{"formula": "AgCo2La4", "sg": "Cmcm", "xc": "r2SCAN", "energy of formation [eV per atom]": -0.05}
{"formula": "Cl6K2NaU", "sg": "P21/c", "xc": "r2SCAN+U", "site moments (U) [μB]": 2.72}
{"formula": "NbPd15Zn4", "sg": "P4/mmm", "xc": "r2SCAN", "reflectance (450 nm) [%]": 56, "reflectance (550 nm) [%]": 63, "reflectance (633 nm) [%]": 63, "reflectance (650 nm) [%]": 63}
{"formula": "Ag5BiCl12", "sg": "P-1", "xc": "r2SCAN+rVV10", "net moment [μB per atom]": 0.00}
{"formula": "Cu10O29W8", "sg": "C2/m", "xc": "HSE06", "calculated least direct gap [eV]": 1.01, "calculated band gap with spin-orbit coupling [eV]": 0.84, "density [g/cm³]": 6.70, "energy above competing phases [meV/atom]": 13}
{"formula": "Br5Cs3Cu2", "sg": "Pnma", "xc": "r2SCAN+rVV10", "mean phonon frequency (Cs) [cm-1]": 55, "mean phonon frequency (Cu) [cm-1]": 111, "mean phonon frequency (Br) [cm-1]": 89}
{"formula": "Al3Cu2", "sg": "P-3m1", "xc": "r2SCAN", "highest phonon frequency [cm-1]": 369, "mean phonon frequency [cm-1]": 220, "Debye temperature of the mean phonon frequency [K]": 423, "widest phonon gap [cm-1]": 9, "zero point energy [meV/atom]": 41.0, "isochoric specific heat at 298 K [J/(g K)]": 0.540}
{"formula": "MgFeGe2O6", "sg": "C2/c", "xc": "r2SCAN+U", "energy above hull [meV/atom]": 9, "density [g/cm³]": 4.79}
{"formula": "BiCuO8W2", "sg": "P1", "case": "(001) biaxial strain, ε∥ = +1%, ε⊥ = 0", "xc": "WC", "calculated band gap [eV]": 1.27, "experiment": "unstrained BiCuO8W2 (P1): band gap 1.8 eV (powder, UV-visible absorption)"}
{"formula": "GeSi2As4", "sg": "I-42m", "xc": "r2SCAN", "gap slope with pressure [meV/GPa]": -55.6, "calculated gap slope with log volume [eV]": 3.22, "calculated least direct gap slope with log volume [eV]": 2.36, "hydrostatic bulk modulus [GPa]": 57.8}
{"formula": "KMo2O2Cl7", "sg": "C2/c", "case": "(010) surface, ending in KCl3 over 2 Cl and O2Cl2, from the bulk band edges", "xc": "r2SCAN+U+rVV10", "surface ionization energy [eV]": 7.00}
{"formula": "Rh(111) on PbF2(110) (fluorite structure)", "xc": "r2SCAN+rVV10", "remark": "this method failed a lab check: a work of adhesion's change between two substrates", "work of separation [J/m²]": 0.730, "work of adhesion (at most twice the metal's surface energy) [J/m²]": 0.728, "contact angle [degrees]": 137}
{"formula": "BeMgSe2", "sg": "I-42d", "case": "lithium on the magnesium site (Li_Mg)", "xc": "r2SCAN with HSE06 band edges", "remark": "further charges may be stable", "emission width at 300 K (electron capture at charge 0) [eV]": 0.42}
{"formula": "Ga2GeSb", "sg": "I-42d", "xc": "r2SCAN+rVV10", "mean Bader charge (Ga) [e]": 0.30, "mean Bader charge (Ge) [e]": -0.31, "mean Bader charge (Sb) [e]": -0.30}
{"formula": "CrW", "sg": "Pm-3m", "xc": "r2SCAN", "site moments (W) [μB]": -0.07, "site moments (Cr) [μB]": 0.16}
{"formula": "Ag3Hf2", "sg": "P4/nmm", "xc": "r2SCAN", "volume [Å³ per atom]": 18.8}
{"formula": "YFe2Si3", "sg": "Cmcm", "xc": "r2SCAN", "net moment [μB per atom]": 0.00}
{"formula": "AgLaTe", "sg": "P4/nmm", "xc": "HSE06", "lowest optical phonon at the zone centre (negative if imaginary) [cm⁻¹]": 39.26}
{"formula": "InLa2Y3", "sg": "Cmmm", "xc": "r2SCAN", "net moment [μB per atom]": 0.00}
{"formula": "V2BC", "sg": "Cmcm", "xc": "r2SCAN", "phonon-limited resistivity at 300 K along the best direction in r2SCAN [μΩ cm]": 24.75, "ratio of the highest to the lowest resistivity by direction in r2SCAN": 1.58, "phonon-limited resistivity at 77 K by Ziman's formula in r2SCAN [μΩ cm]": 2.79, "rise of the phonon-limited resistivity with temperature at 300 K in r2SCAN [% per K]": 0.431, "Drude lifetime of the electrons at 300 K in r2SCAN [fs]": 8.5, "plasma energy in r2SCAN [eV]": 4.24}
{"formula": "amorphous B60H33C7 at 1.481 g/cm³", "xc": "r2SCAN+rVV10", "remark": "a learned potential made the glass; the alloy has partly unmixed", "harmonic heat capacity (100 K) [J/(g K)]": 0.293, "harmonic heat capacity (150 K) [J/(g K)]": 0.536, "harmonic heat capacity (200 K) [J/(g K)]": 0.815, "harmonic heat capacity (250 K) [J/(g K)]": 1.10, "harmonic heat capacity (300 K) [J/(g K)]": 1.35, "harmonic heat capacity (400 K) [J/(g K)]": 1.77}
{"formula": "glassy Si40N40O20", "case": "platinum on the silicon site (Pt_Si), site-to-site average", "xc": "HSE06", "remark": "this method failed its lab check in oxides; a learned potential made the glass; only 1 of 6 sites gave a value", "effective correlation energy U (charge 0) [eV]": 1.34}
{"formula": "PtS6TiV", "sg": "Cm", "case": "(010)-plane biaxial strain: -2%", "xc": "LDA", "volume [Å³ per atom]": 16.5}
{"formula": "F13Hf2K5", "sg": "C2/m", "xc": "r2SCAN", "highest phonon frequency [cm-1]": 558, "highest longitudinal phonon frequency at gamma [cm-1]": 557, "mean phonon frequency [cm-1]": 236, "Debye temperature of the mean phonon frequency [K]": 453, "widest phonon gap [cm-1]": 30, "zero point energy [meV/atom]": 43.9}
{"formula": "beta-tungstic oxide", "sg": "Pbcn", "case": "fluorine on the oxygen site (F_O), Wyckoff position 8d at (0.22, 0.49, 0.01)", "xc": "r2SCAN with HSE06 band edges", "remark": "further charges may be stable; Its formation energy is below zero at every Fermi level, so either the crystal takes up this defect in bulk, or a competing phase that would limit it isn't listed", "transition level above valence band (+1/0) [eV]": 2.88, "transition level below conduction band (+1/0) [eV]": 0.00}
{"formula": "La4Ni3Pd", "sg": "Pmm2", "xc": "r2SCAN", "reflectance (450 nm) [%]": 52, "reflectance (550 nm) [%]": 55, "reflectance (633 nm) [%]": 57, "reflectance (650 nm) [%]": 57}
{"formula": "glassy B39C22N39 (at.%, 2.855 g/cc)", "xc": "r2SCAN with HSE06's shift", "remark": "a learned potential made the glass; this method failed a lab check: refractive index", "refractive index at 633 nm": 2.498}
{"formula": "PbFCl-type FNdSe", "case": "(101) surface, outermost layer Nd, subsurface F", "xc": "r2SCAN", "outer atoms move out from slab middle (Nd) [Å]": -0.26}
{"formula": "Au2BaO16S4", "sg": "C2/m", "xc": "r2SCAN", "highest phonon frequency [cm-1]": 1358, "highest longitudinal phonon frequency at gamma [cm-1]": 1341, "mean phonon frequency [cm-1]": 493, "Debye temperature of the mean phonon frequency [K]": 945, "widest phonon gap [cm-1]": 141, "zero point energy [meV/atom]": 91.6}
{"formula": "Ti2S4Br3Cl", "sg": "P1", "case": "on the lattice of Hf2S4Br3Cl", "xc": "r2SCAN+D3(BJ)", "lowest optical phonon at the zone centre (negative if imaginary) [cm⁻¹]": 70.34}
{"formula": "CuGeLa3", "sg": "C2/m", "xc": "r2SCAN", "field gradient Vzz (Cu) [×10²¹ V/m²]": 6.75, "field gradient's asymmetry (Cu)": 0.44, "quadrupole coupling size (Cu) [MHz]": 35.9, "highest NQR line (Cu) [MHz]": 18.5, "field gradient Vzz (Ge) [×10²¹ V/m²]": -2.51, "field gradient's asymmetry (Ge)": 0.54}
{"formula": "Cu3Co3Te2O12", "sg": "I213", "xc": "r2SCAN+U", "site moments (Cu) [μB]": -0.68, "site moments (Co) [μB]": 2.59}